Simulation summary

Q: What does PET-OMat-S (machine-learned potential) give for BiNiPt6 (P4/mmm)?
A: The bulk modulus is 184 GPa.

In the lab, ZnWO4 (P2/c) shows a bulk modulus of 145 GPa (wolframite, powder, high-pressure x-ray diffraction).
Q: What does r²SCAN, Reuss's bound at 300 K give for ZnWO4 (P2/c)?
A: The bulk modulus is 147 GPa.

Q: What does r²SCAN+U give for Co2CrTi3(PO4)6 (R3)?
A: The bulk modulus is 145 GPa.

Task: estimate the r2SCAN meta-GGA result for Pb3Zr5O (P63/mcm).
Answer: bulk modulus 119 GPa

Task: estimate the r2SCAN meta-GGA result for InBiO4 (P2/c).
Answer: bulk modulus 146 GPa

Task: estimate the r2SCAN meta-GGA result for Zr4InN3 (P63/mmc).
Answer: bulk modulus 184 GPa

Q: What does r²SCAN+rVV10 give for Sn3BaS4 (Pm)?
A: The bulk modulus is 40 GPa.

Q: What does r2SCAN meta-GGA give for GaZn2Rh (P21/m)?
A: The bulk modulus is 137 GPa.

Q: What does PET-OMat-S (machine-learned potential) give for Pt2FeMo (P4/mmm)?
A: The bulk modulus is 213 GPa.

Task: estimate the r2SCAN meta-GGA result for Os2HfSi (Fm-3m).
Answer: bulk modulus 273 GPa

Task: estimate the r2SCAN meta-GGA result for Al7InLa8O24 (Pm-3m).
Answer: bulk modulus 204 GPa

Task: estimate the PET-OMAD-S (machine-learned potential) result for Cu2HgSiS2Se2 (Fmm2).
Answer: bulk modulus 72 GPa

Task: estimate the r2SCAN meta-GGA result for Sr2Ir4AlSi3 (P-4m2).
Answer: bulk modulus 146 GPa

Task: estimate the r2SCAN meta-GGA result for InAuPd (Imma).
Answer: bulk modulus 106 GPa

Task: estimate the DFT (PBEsol) result for Cu2HgSiSeTe3 (Cm).
Answer: bulk modulus 59 GPa

Task: estimate the r²SCAN+U result for Pt2CoK2S4 (C2/m).
Answer: bulk modulus 30 GPa

Task: estimate the r²SCAN+U result for Mo4Cu3O12 (R-3).
Answer: bulk modulus 222 GPa

Q: What does r²SCAN+rVV10 give for HgRb2Se2 (Ibam)?
A: The bulk modulus is 22 GPa.

Task: estimate the r²SCAN+U result for potassium manganese chloride (P4/mbm).
Answer: bulk modulus 34 GPa

Task: estimate the r²SCAN+U result for Cs2Mn(SO4)2·6H2O (P21/c).
Answer: bulk modulus 25 GPa

Task: estimate the r2SCAN meta-GGA result for RuV2C (R-3m).
Answer: bulk modulus 273 GPa

Task: estimate the r2SCAN meta-GGA result for calcium metaniobate (C2/m).
Answer: bulk modulus 103 GPa

Q: What does r2SCAN meta-GGA give for Al8Mo2W (C2/m)?
A: The bulk modulus is 157 GPa.

Task: estimate the r²SCAN+rVV10 result for HgSbAs (R3m).
Answer: bulk modulus 19 GPa

Q: What does r2SCAN meta-GGA give for Sc2TaB2 (C2/c)?
A: The bulk modulus is 102 GPa.

Task: estimate the r2SCAN meta-GGA result for SnGaRu2La2 (Cm).
Answer: bulk modulus 73 GPa

Task: estimate the r2SCAN meta-GGA result for MoZnSr2O6 (P21/c).
Answer: bulk modulus 149 GPa

Task: estimate the r2SCAN meta-GGA result for In2Ti6S (P-62m).
Answer: bulk modulus 117 GPa

Q: What does r2SCAN meta-GGA give for Al3CuHf2 (R-3m)?
A: The bulk modulus is 134 GPa.

Q: What does r2SCAN meta-GGA give for ZnMg2 (I4/mcm)?
A: The bulk modulus is 51 GPa.

Task: estimate the PET-OMat-S (machine-learned potential) result for CoSrO6Br (P312).
Answer: bulk modulus 105 GPa

Q: What does r2SCAN meta-GGA give for Ta5ScO14 (C2)?
A: The bulk modulus is 165 GPa.